Computed values

r2SCAN meta-GGA predicts that a dinickel phosphide/gallium nitride (0001) Schottky junction has an interface energy of 1.14 J/m2. r2SCAN meta-GGA gives La2Pd2GeBi in P-6m2 a V$_{zz}$ at the La nucleus of -0.95 ×10²¹ V/m², a quadrupole asymmetry parameter for lanthanum of 0.00, a magnitude of e²qQ/h at the La site of 4.72 MHz, a highest NQR transition frequency for La of 1.01 MHz, a V$_{zz}$ at the Ge nucleus of -3.61 ×10²¹ V/m² and a quadrupole asymmetry parameter for germanium of 0.00. r2SCAN meta-GGA gives Ga$_3$MgSr$_4$ in Pmm2 a mean Bader effective charge Q$_B$ of Sr of 1.26 e, a mean Bader effective charge Q$_B$ of Mg of -0.18 e and a mean Bader effective charge Q$_B$ of Ga of -1.61 e. r2SCAN meta-GGA predicts that NbNi$_6$W in Pmm2 has a resistivity–mean free path product along the worst axis of 26.3 ×10⁻¹⁶ Ω m². r2SCAN+rVV10 shifted to the HSE06 gap gives AgO$_4$Te in P2/m a theoretical onset energy in excess of the band gap E$_g$ of 0.04 eV, a direct absorption onset at α = 10 μm⁻¹ of 1.92 eV and an ideal solar conversion efficiency of a 0.5 micron thick PV cell without phonon-assisted absorption of 22.4 %. r2SCAN meta-GGA predicts that IrO$_6$V$_2$ in C2/m has a largest atomic magnetic moment of 0.76 Bohr magnetons, a magnetization of 0.20 T, an absolute value of the spin polarization at E$_F$ of 41 % and a magnetic energy difference ΔE = E$_{other}$ − E$_{FM}$ (lowest-energy other order) of 7 meV per magnetic atom. r2SCAN+rVV10 shifted to the HSE06 gap gives C$_7$H$_{11}$NO$_8$Sr in P$\bar{1}$ a direct absorption onset at α = 1 μm⁻¹ of 4.90 eV, a theoretical onset energy in excess of the band gap E$_g$ of 0.05 eV, a direct absorption onset at α = 10 μm⁻¹ of 4.99 eV, an absorption coefficient at 589 nm from direct transitions of 0.00 per μm and an ideal solar conversion efficiency of a 0.5 micron thick PV cell without phonon-assisted absorption of 0.0 %. the Boltzmann equation for a metal (r2SCAN, scaled by Ziman's formula, with PBEsol's spin-orbit correction) predicts that AsAu$_2$CuTe$_4$ in I$\bar{4}$2m has a phonon contribution to the resistivity at 77 K from Ziman's formula with the r2SCAN functional and any spin-orbit coupling (SOC) correction of 38.71 μΩ·cm. r2SCAN meta-GGA predicts that KEuSiS4 in P21/m has a mean Bader effective charge Q$_B$ of K of 0.86 e, a mean Bader effective charge Q$_B$ of Eu of 1.79 e, a mean Bader effective charge Q$_B$ of Si of 2.71 e and a mean Bader effective charge Q$_B$ of S of -1.34 e. r2SCAN+rVV10 predicts that MnSnTe$_4$Tl$_2$ in I$\bar{4}$2m has a volume of 32.1 Å^3/atom. Experiment gives it a volume of 31.72 Å³/atom (175 K, diffraction). MACE-MPA-0 (machine-learned potential) gives BiIn$_4$Sb$_3$ in P$\bar{4}$3m a volume of 36.9 Å^3/atom. r2SCAN meta-GGA gives Lu$_2$MoO$_6$ in I4$_1$/acd a first-neighbor distance r(Mo–O) of 1.79 Å and a first-neighbor distance r(Lu–O) of 2.17 Å. r2SCAN meta-GGA predicts that SnNbF6 in C2/m has a hole effective mass at 11 degrees from the direction perpendicular to the bc plane of 3.1 m_0, a m* of holes at 11° from the c-axis of 28 m_0 and a b-axis hole effective mass of 34 m_0. r2SCAN+U predicts that hexagonal lithium manganese borate has a second-order elastic constant C$_{11}$ of 207 GPa, a second-order elastic constant C$_{12}$ of 76.9 GPa, a second-order elastic constant C$_{13}$ of 56.1 GPa, a second-order elastic constant C$_{33}$ of 151 GPa and a second-order elastic constant C$_{44}$ of 11.8 GPa. r2SCAN and r2SCAN+rVV10 gives AlSbSe3 in Cmc21 a largest linear electro-optic coefficient of 6.06 pm/V, a max. electro-optic FOM (n³r) of 125 pm/V and a maximum electro-optic figure of merit n³r/ε (ε along the field) of 11.7 pm/V. r2SCAN+SOC predicts that conduction-band electrons in AsHgInSe in R3m (remark: The undoped crystal's own electrons and holes change the coefficient by 10 μV/K or more up to 10¹⁸ per cm³ at 300 K, up to 10¹⁸ at 600 K and up to 10¹⁹ at 900 K, and the second set's often at heavier doping and lower temperature too. Those values hang on the gap, and on giving electrons and holes the same relaxation time. r2SCAN can close a real gap) has a thermoelectric power at 900 K and a carrier density of 1e+18 cm⁻³ of -57 uV/K and a thermoelectric power at 900 K and a carrier density of 1e+19 cm⁻³ of -85 uV/K. r2SCAN meta-GGA gives TaRuIrGa in I-4m2 a second-order elastic constant C$_{11}$ of 366 GPa, a second-order elastic constant C$_{12}$ of 219 GPa, a second-order elastic constant C$_{13}$ of 207 GPa, a second-order elastic constant C$_{33}$ of 401 GPa, a second-order elastic constant C$_{44}$ of 118 GPa and a second-order elastic constant C$_{66}$ of 176 GPa. r2SCAN meta-GGA predicts that the (001) surface of Th2Tc2C3 in C2/m has a work function of 3.73 eV. vdW-DF-cx gives rock-salt ytterbium monosulfide in Fm$\bar{3}$m (remark: the same as without the splitting, since it is a metal in vdW-DF-cx) a highest zone-center phonon frequency with LO-TO splitting of 240 cm⁻¹. As measured, it has a zone-centre LO phonon of 272 cm⁻¹ (IR). r2SCAN+rVV10 shifted to the HSE06 gap predicts that potassium lanthanum sulfide in R$\bar{3}$m has a long-wavelength limit of the optical refractive index n$_∞$ of 2.13, an optical dielectric constant of 4.55, a refractive index n (λ = 589 nm) of 2.23, a birefringence Δn at long wavelengths of 0.116, an optical birefringence at 589 nm of 0.141 and a V-number of 15. r2SCAN+rVV10 gives AuBiYb in P6$_3$mc a resistivity–mean free path product along the worst axis of 79.2 ×10⁻¹⁶ Ω m². r2SCAN meta-GGA predicts that F9KRb3Zn2 in P-3m1, no. 164 has a first-neighbor distance r(Zn–F) of 1.93 Å, a first-neighbor distance r(K–F) of 2.46 Å and a first-neighbor distance r(Rb–F) of 2.92 Å. DD-RSH-CAM gives GeLi$_2$O$_4$Rb$_2$ in C2/m (in the unit cell of Rb$_2$Li$_2$PbO$_4$) a theoretical smallest valence-to-conduction band gap at the same k-point of 5.193 eV. r2SCAN meta-GGA gives MgGa2SnN4 in I-4 a D$_{calc}$ of 5.60 g cm⁻³, a formation energy ΔE$_{cp}$ relative to the most competing phases of 34 meV per atom and an E$_{coh}$ of 4.27 eV atom⁻¹. r2SCAN meta-GGA predicts that HfMgSn$_2$ in R$\bar{3}$m has a first-neighbor distance r(Mg–Sn) of 3.04 Å and a first-neighbor distance r(Hf–Sn) of 3.05 Å. r2SCAN meta-GGA gives orthorhombic MgSiN2 in Pna21 a dE_g/dP of 50.7 meV/GPa, a theoretical bandgap volume deformation potential α$_V$ of -9.45 eV, a theoretical volume deformation potential of the minimum direct band gap of -9.88 eV and a bulk modulus of elasticity of 186 GPa. Experiment gives it a bulk modulus of 184 GPa (powder). r2SCAN meta-GGA predicts that La$_2$NiP$_2$ in P6$_3$/mmc has an average volume of lanthanum atoms by Bader partitioning of 21.5 Å³, an average volume of nickel atoms by Bader partitioning of 15.5 Å³ and an average volume of phosphorus atoms by Bader partitioning of 26.9 Å³. AMSET (on r2SCAN's bands) predicts that Ba$_4$In$_2$S$_5$Te$_2$ in P4/mbm has an electron mobility in the photodiode of 2.0 cm² V⁻¹ s⁻¹ and a hole mobility in the photodiode of 7.5 cm² V⁻¹ s⁻¹. r2SCAN+U+rVV10 gives Br$_5$FeKTl in C2/c a first-neighbor distance r(Fe–Br) of 2.33 Å, a first-neighbor distance r(Tl–Br) of 2.98 Å and a first-neighbor distance r(K–Br) of 3.20 Å. r2SCAN meta-GGA predicts that Au$_2$La$_2$Zn in P4/mbm has a ΔH$_f$ of -0.71 eV atom⁻¹. r2SCAN meta-GGA predicts that W2MoNiB3 in Cmcm has a B$_0$ of 342 GPa. HSE06 hybrid DFT gives FNa$_5$Nd$_4$O$_{16}$Si$_4$ in I$\bar{4}$ an optical dielectric constant of 2.90, a n of 1.70, an optical birefringence of 0.009, a sub-gap reflectivity R of 0.068 and an α$_{el}$ of 36.1 Å³ per formula unit.